First-principles data

According to PBEsol, trigonal CaGaSiH (P3m1, #156) (-1.5% (0001) biaxial strain) has a volume of 16.1 Å³/atom. In the lab, unstrained CaGaSiH (P3m1) shows a volume of 17.26 Å³/atom (diffraction).
According to r²SCAN+rVV10, NbOI2 (C2) has a lowest optical vibration of 55 cm⁻¹ and a highest vibration at Γ, with the longitudinal shift of 742 cm⁻¹.
According to r2SCAN, monoclinic AgSeS (P2/m, #10) has a formation energy of -0.07 eV/atom.
At the r²SCAN+U level, orthorhombic Li2VO3 (Fddd, #70) shows a density of 3.67 g/cm³ and an energy above competing phases of 31 meV/atom.
According to r²SCAN+rVV10, In2Te2Se (Cc) has a formation energy of -0.49 eV/atom.
At the r2SCAN level, tetragonal strontium lanthanum gallate (I4mm, #107) shows a formation energy of -2.99 eV/atom.
At the PET-OMat-S (machine-learned potential) level, rhombohedral diyttrium carbide (R-3m, #166) shows a volume of 22.9 Å³/atom. As measured, Y2C (R-3m) has a volume of 22.71 Å³/atom (diffraction).
At the r²SCAN+rVV10 level, BeRe2O8 (P-3m1) shows a density of 5.67 g/cm³, an energy above competing phases of 35 meV/atom and a cohesive energy of 5.74 eV/atom.
According to r2SCAN, hexagonal Sc2PbN (P6_3/mmc, #194) has a density of 7.39 g/cm³, an energy above competing phases of 15 meV/atom, a cohesive energy of 5.25 eV/atom and a states at Fermi level of 0.30 per eV per atom.
According to isotropic Eliashberg theory in PBEsol, SrPtP (P63/mmc) has a superconducting temperature by isotropic Eliashberg theory of 2.8 K.
According to r²SCAN+U, rhombohedral Ni3Fe3O8 (R-3m, #166) has a density of 5.46 g/cm³, an energy above competing phases of 5 meV/atom and a states at Fermi level of 0.29 per eV per atom.
According to r²SCAN+rVV10, RbKI3 (Cm) has a density of 3.59 g/cm³, an energy above competing phases of 98 meV/atom, a cohesive energy of 2.51 eV/atom and a states at Fermi level of 0.09 per eV per atom.
At the r2SCAN level, PaPtIn (F-43m) (remark: without LO-TO splitting) shows a highest zone-center phonon of 142 cm-1.
According to PBEsol, tetragonal V2TlS2 (I4/mmm, #139) has a lowest optical phonon at the zone centre (negative if imaginary) of 46.36 cm⁻¹.
According to r2SCAN, SrSiN2 (Pna21) has a density of 4.40 g/cm³ and a cohesive energy of 5.33 eV/atom.
According to r2SCAN, tetragonal tetraberyllium boride (P4/nmm, #129) has a volume of 7.8 Å³/atom. When it is measured, the volume is 8.00 Å³/atom (diffraction).